Simulation summary

[DFT (r2SCAN)] Fe4NiIr intermetallic (P2_1/m): size of the spin moment per nickel atom with spin-orbit interaction included = 0.94 Bohr magnetons, size of the spin moment per iridium atom with spin-orbit interaction included = 0.67 Bohr magnetons, spin contribution to the total magnetic moment with SOC = 12.87 μB per formula unit
[DFT (r2SCAN)] hcp thulium: unscreened Drude plasma frequency ħω_p = 3.44 eV, minimum unscreened plasma energy over polarizations = 3.21 eV, lowest plasmon energy = 7.44 eV, solar absorptance αs (opaque) = 47 %, visible transmittance T_vis at a film thickness of 10 nm = 24 %, hyperbolic bandwidth = 0.00 eV
[r²SCAN+rVV10 shifted to the HSE06 gap] PbLa2I2 (P-3m1): refractive index in the long-wavelength limit = 3.50, high-frequency dielectric constant = 12.3, index of refraction at 589 nm = 2.49, zero-frequency electronic birefringence Δn(0) = 0.782, Δn at 589 nm = 1.154, absorption threshold for vertical transitions at α = 1 μm⁻¹ = 0.70 eV
[r²SCAN+rVV10] Rb5OBrCl2 (Immm): formation energy = -1.8 eV/atom
[r²SCAN shifted to the HSE06 gap] rubidium lithium bismuth oxide RbLi6BiO6 (R-3m): refractive index in the long-wavelength limit = 1.85, high-frequency dielectric constant = 3.42, index of refraction at 589 nm = 1.90, zero-frequency electronic birefringence Δn(0) = 0.043, Δn at 589 nm = 0.041, Vd = 21
[hybrid DFT (HSE06)] Cs2MgGeS4 (I-42m): calculated direct band gap = 3.985 eV, mh* (harmonic average over directions) = 0.951 m_e
[hybrid DFT (HSE06)] TiIrSi2 (Pmc21): formation energy = -0.6 eV/atom
[r²SCAN+rVV10] zinc antimony nitride (Zn2SbN3) (Imm2): density = 6.38 g/cm3, decomposition energy (negative if stable) = 44 meV per atom, cohesive energy = 3.44 eV/atom
[hybrid DFT (HSE06)] C4H10BN3 (P21/c): calculated minimum direct band gap = 6.21 eV, calculated band gap in the presence of spin-orbit coupling = 6.12 eV
[r²SCAN+rVV10] francium silver niobium sulfide Fr2AgNbS4 (Fddd): magnitude of the Nb quadrupole coupling constant = 8.09 MHz, highest-frequency Nb NQR line = 1.35 MHz, sulfur electric field gradient (Vzz) = 4.35 ×10²¹ V/m², electric field gradient asymmetry η at the sulfur nucleus = 0.41, magnitude of the S quadrupole coupling constant = 7.31 MHz, highest-frequency S NQR line = 3.75 MHz
[DFT (r2SCAN)] Fe3Rh4Cu intermetallic (R-3m): magnetic moment = 1.7 μ_B/atom
[DFT (r2SCAN)] RuPt intermetallic (Pmma): volume = 14 Å3/atom
[hybrid DFT (HSE06)] SbAl3N4 (Cm): calculated direct band gap = 2.631 eV
[DFT (r2SCAN)] Y3Fe8Co intermetallic (R-3m): ρλ along the worst axis = 35.9 ×10⁻¹⁶ Ω m², transport spin polarisation = 37 %
[a hybrid's calculation of manganese's light (HSE06 ΔSCF on r²SCAN+U's structure, scaled to measurement)] ZnInO(PO4) (C2/c): Mn²⁺ photoluminescence (PL) energy = 1.65 eV
[r²SCAN+rVV10 shifted to the HSE06 gap] U2H2I3Br (P3m1): refractive index at 589 nm (E ⊥ c) = 2.76, n (E ∥ c, λ = 589 nm) = 2.34